We ran r2SCAN on Mg<sub>2</sub>Pd<sub>3</sub>Au<sub>2</sub> (C2/m) and found that its lightness (L*) is 79, its a* is 1, its yellowness (b*) is 2 and its C* (CIELAB color) is 2.

When ZrTiPdIn (P4mm) is calculated with r2SCAN, the mean atomic volume is 18.7 Å³/atom.

When Mg2HgZn5Te8 (P3m1) is calculated with PET-OMat-S+D3(BJ) (machine-learned potential), the elastic constant C<sub>44</sub> is 13.52 GPa, the Poisson's ratio (Voigt–Reuss–Hill average) is 0.332, the longitudinal sound velocity v<sub>l</sub> (polycrystalline) is 3.445 km/s, the polycrystalline transverse sound velocity is 1.728 km/s and the θ<sub>D</sub>^el is 185.3 K.

When YCr(BO<sub>3</sub>)<sub>2</sub> (R-3) is calculated with r2SCAN+U, the high-frequency edge of the phonon DOS is 1366 cm-1, the highest longitudinal-optic mode frequency at the Brillouin zone centre is 1366 cm-1, the DOS-weighted average phonon frequency ω<sub>av</sub> is 539 cm-1, the first-moment Debye temperature is 1035 K, the largest phonon band gap is 268 cm-1 and the E<sub>ZPE</sub> is 100.3 meV atom⁻¹.

We ran r2SCAN on HfFeCo<sub>2</sub>B (P4/mmm) and found that its imaginary dielectric function ε<sub>2</sub> (interband only) at 0.5 eV is 13, its imaginary dielectric function ε<sub>2</sub> (interband only) at 0.75 eV is 16, its imaginary dielectric function ε<sub>2</sub> (interband only) at 1 eV is 27, its imaginary dielectric function ε<sub>2</sub> (interband only) at 1.25 eV is 23, its imaginary dielectric function ε<sub>2</sub> (interband only) at 1.5 eV is 18 and its imaginary dielectric function ε<sub>2</sub> (interband only) at 2 eV is 20.

When CaYTi<sub>2</sub>O<sub>6</sub> (Pc) is calculated with r2SCAN+U, the spin splitting between the valence band edges is 3.17 eV and the CBM offset between the two spin channels is 0.25 eV.

We ran r2SCAN on UIrAl (P-62m) and found that its mean net atomic charge of U from Bader analysis is 1.42 e, its mean net atomic charge of Ir from Bader analysis is -2.97 e and its mean net atomic charge of Al from Bader analysis is 1.55 e.

We ran PBEsol on Al<sub>3</sub>GaAsSb<sub>3</sub> (Pmm2) and found that its bulk modulus B<sub>0</sub> is 56 GPa.

We ran HSE06 with spin-orbit coupling on Hg<sub>3</sub>BeSe<sub>4</sub> (I-42m) and found that its computed band-gap energy is 0.68 eV.

We ran r2SCAN+rVV10 with HSE06 band edges on MgPSe<sub>3</sub> (0001) with a PbF<sub>2</sub> (111) overlayer and found that its valence band step from MgPSe<sub>3</sub> to PbF<sub>2</sub> is -0.830 eV and its conduction band step from MgPSe<sub>3</sub> to PbF<sub>2</sub> is 1.60 eV.

We ran r2SCAN on Ni<sub>7</sub>Rh<sub>3</sub> (C2/m) and found that its magnetization M is 0.88 μ_B/atom.

We ran PBEsol on RuRh<sub>2</sub>Pt (I-4m2) and found that its mean atomic volume is 13.8 Å³/atom.

We ran r2SCAN on CaMnBeP<sub>2</sub> (P2<sub>1</sub>/m) and found that its mean atomic volume is 17.8 Å³/atom.

When Li<sub>3</sub>SbO<sub>4</sub> (P2/c) is calculated with r2SCAN, the electronic dielectric permittivity ε<sub>el</sub> (r2SCAN meta-GGA) is 3.28.

We ran r2SCAN on ordered Sn<sub>0.5</sub>Ge<sub>0.5</sub>O<sub>2</sub> (Cmmm) (remark: without LO-TO splitting) and found that its top zone-centre optical mode is 808 cm-1.

When Li2C6H4O8S2·2H2O (P-1) is calculated with r2SCAN+rVV10, the C<sub>11</sub> is 44.5 GPa, the C<sub>12</sub> is 23.7 GPa, the C<sub>13</sub> is 22.9 GPa, the C<sub>22</sub> is 45.1 GPa, the C<sub>23</sub> is 13.5 GPa and the C<sub>33</sub> is 82.1 GPa.

We ran r2SCAN on PbPdF5 (C2/c) and found that its m*<sub>DOS</sub> (electrons) is 5.9 m₀, its CB effective density of states at 300 K is 3.6e+20 cm⁻³, its separation between the lowest conduction band and the next one of the same spin is 0.21 eV, its effective mass (holes) is 0.91 m₀, its hole DOS effective mass is 8.0 m₀ and its effective density of states in the valence band at 300 K is 5.7e+20 cm⁻³.

When CuB31N32 (Imm2) is calculated with r2SCAN+rVV10, the ρ is 2.46 g/cm^3 and the cohesive energy (E<sub>coh</sub>) is 6.79 eV/atom.

When amorphous Ge28Se49S23 is calculated with r2SCAN (remark: a learned potential made the glass), the ε(0) is 7.458.

When ordered GeSe<sub>0.5</sub>S<sub>0.5</sub> (P-1) is calculated with r2SCAN+rVV10, the shear modulus G is 21 GPa and the tensile modulus is 52 GPa.

We ran r2SCAN+U on calcite-type VBO<sub>3</sub> and found that its mean atomic volume is 9.0 Å³/atom. In the lab, it shows a volume of 8.64 Å³/atom (diffraction).

When Ti<sub>2</sub>GeO<sub>6</sub> (P321) is calculated with r2SCAN+rVV10, the mean atomic volume is 9.9 Å³/atom.

When Na2GeTeO6 (P-31c) is calculated with r2SCAN, the ρ is 4.77 g/cm^3, the energy relative to competing phases is -54 meV atom⁻¹ and the cohesive energy (E<sub>coh</sub>) is 4.22 eV/atom.

When NdCoSb3 (Pbcm) is calculated with r2SCAN, the DOS(E<sub>F</sub>) is 0.43 per eV per atom.